Calculated properties

I2Pb2Te [P-3m1, #164]
functional: r²SCAN+rVV10
mean net atomic charge of Pb from Bader analysis: 0.89 e
mean net atomic charge of Te from Bader analysis: -0.81 e
mean net atomic charge of I from Bader analysis: -0.49 e

Co5MnNi2 [I4/mmm, #139]
functional: r²SCAN
frequency of the lowest Γ-point optical mode (negative values denote imaginary frequencies): 124.3 1/cm

KCaMnBr6 [P-31c]
functional: r²SCAN+U+rVV10
ΔHf: -1.6 eV per atom

F2GePb2Te2 [P-4m2, #115]
functional: HSE06
remark: without LO-TO splitting
maximum zone-center phonon frequency (no LO-TO splitting): 230 1/cm

As2BaGa2O7 [R32, #155], electrons
functional: r²SCAN+SOC
Seebeck coefficient α for a doping density of 1e+18/cm³ at 900 K: -754 μV K⁻¹
Seebeck coefficient α for a doping density of 1e+19/cm³ at 900 K: -555 μV K⁻¹
Seebeck coefficient α for a doping density of 1e+20/cm³ at 900 K: -357 μV K⁻¹
Seebeck coefficient α for a doping density of 1e+21/cm³ at 900 K: -155 μV K⁻¹

CuIn5PtSr [Imm2, #44]
functional: r²SCAN
g(EF): 0.30 per eV per atom

Cu3VSe4(110) (P-43m) deposited on CdZnTe2(100) (P-4m2) [zincblende (110)]
functional: r²SCAN+rVV10
ideal work of separation (W_sep): 0.51 J/m^2
shortest nearest-neighbor distance across the interface: 2.47 Å
interface dipole (ID): 0.58 eV

LiCa2PuO6 [P21/c]
functional: r²SCAN shifted to the HSE06 gap
RI at 589 nm (4° from the c axis): 2.21
refractive index along the b axis at 589 nm: 2.22
index of refraction at 589 nm approximately perpendicular to the bc-plane: 2.24

S6Sc3Y [P21/m, #11], holes
functional: HSE06+SOC
Seebeck coefficient α for a doping density of 1e+18/cm³ at 300 K: 469 μV K⁻¹
Seebeck coefficient α for a doping density of 1e+19/cm³ at 300 K: 274 μV K⁻¹
Seebeck coefficient α for a doping density of 1e+20/cm³ at 300 K: 104 μV K⁻¹

CrFe3O6 [I-4m2, #119]
functional: r²SCAN+U
shear modulus μ: 64 GPa
Young's modulus E: 170 GPa

AlBP2 [P-4m2], at 8 GPa
functional: WC
calculated Eg (direct): 0.536 eV

C14H13CuN3OS [P-1, #2]
functional: r²SCAN+rVV10
hole effective mass at 13° from the normal to the ac plane: 2.2 m0
hole effective mass mh* at 13° from [001]: 4.3 m0
mh* (⊥ bc plane): 45 m0

Ti2Ta2Nb3 [C2/m]
functional: r²SCAN
titanium 3d occupation number per atom: 2.8
band center ε_3d − EF of occupied Ti states: -1.21 eV
tantalum 5d occupation number per atom: 4.0
band center ε_5d − EF of occupied Ta states: -1.67 eV
niobium 4d occupation number per atom: 4.4
band center ε_4d − EF of occupied Nb states: -1.61 eV

CaH8HfNa2 [I-4, #82]
functional: HSE06
calculated direct gap Eg^dir: 4.11 eV
calculated SOC-corrected band gap: 3.48 eV
calculated Eg^dir (with SOC): 4.10 eV

Li3Mg2S6U [C2/m, #12]
functional: HSE06
calculated band-gap energy: 2.8 eV

AgPSi [R3m, #160]
functional: r²SCAN
second-order elastic constant C11: 132 GPa
second-order elastic constant C12: 25.3 GPa
second-order elastic constant C13: 28.7 GPa
second-order elastic constant C33: 267 GPa
second-order elastic constant C44: 10.3 GPa
second-order elastic constant C14: 1.9 GPa

B2In5Pt6 [P-62m, #189]
functional: r²SCAN
ratio of absorption cross-section to particle volume for a small sphere suspended in water at wavelengths of 400 to 700 nm: 12 μm²/μm³
ratio of absorption cross-section to particle volume for a small sphere suspended in water at wavelengths of 700 to 1350 nm: 6.8 μm²/μm³

AmNaO6SrW [Cm, #8]
functional: r²SCAN
absolute difference between majority- and minority-spin VBM energies: 1.57 eV
CBM offset between the two spin channels: 1.62 eV

LiSmTe2 [R-3m, #166]
functional: r²SCAN+rVV10
mean atomic volume: 29 Å³/atom

WO3 (tungstia) [Pbcm, #57]
functional: derived from AMSET without the carriers' screening of phonons (r²SCAN's bands fitted to HSE06's, with spin-orbit coupling), and from the phonons' Boltzmann equation (r²SCAN)
peak n-type ZT at 900 K with the lattice thermal conductivity scaled from 300 K: 0.23

InU3O10 [P-1]
functional: r²SCAN+U
me* along c: 22 m0

CuAl3As2Se2 [P-4m2], Al on Cu's site, in the growth that favours it most
functional: r²SCAN with HSE06 band edges
remark: further charges may be stable
formation energy (EF = Eg/2): 1.40 eV

Ir8Ni [I4/mmm, #139]
functional: PBEsol+SOC
phonon energy ħω below which 50% of the resistivity ρ(77 K) arises: 17 meV

Ni3O8Zn2 [C2/m, #12]
functional: r²SCAN+U
second-order elastic constant C11: 255 GPa
second-order elastic constant C12: 95.0 GPa
second-order elastic constant C13: 137 GPa
second-order elastic constant C22: 341 GPa
second-order elastic constant C23: 109 GPa
second-order elastic constant C33: 290 GPa

IrSiY [Pnma, #62]
functional: r²SCAN
lightness (L*): 71
CIE a*: -2
b*: 0.00
colour coordinate C* (CIELAB): 2

Heusler AlCo2V
functional: r²SCAN
maximum local magnetic moment: 1.12 Bohr magnetons
saturation magnetization: 0.50 T
absolute value of the spin polarization at EF: 100 %
energy by which FM order is favored over the best competing order: 99 meV per magnetic atom
lab value: ordered moment 0.92 μB (for Co), saturation moment per atom 0.46 μB (L2_1)

BeTe (beryllium telluride) [P-3m1, #164]
functional: r²SCAN+rVV10
ΔHf: -0.4 eV per atom

(100)-oriented AsLaNRh surface [P4/nmm, #129], top layer AsLaNRh, then AsLaNRh
functional: r²SCAN
γ_surf: 1.2 J/m^2

NbNiPt6 [Fmmm, #69]
functional: r²SCAN
Ni spin moment magnitude (with SOC): 0.66 Bohr magnetons

crystalline Mo3AlC4 electrode on a-Al2O3, interfacial oxygen 2 nm⁻²
functional: r²SCAN with HSE06 band edges
remark: a learned potential made the glass; doubtful
ΦBp: 4.173 eV

AgAuBi2In2 [F222, #22]
functional: PET-MAD-S 1.6 (machine-learned potential)
frequency of the lowest Γ-point optical mode (negative values denote imaginary frequencies): 14.24 1/cm

Rh2Si9Sr [C2/c, #15]
functional: r²SCAN
ΔHf: -0.4 eV per atom